| Element | First ionization potential (eV) |
|---|---|
| Cm | 5.99 |
| Bk | 6.20 |
| Cf | 6.28 |
| Es | 6.37 |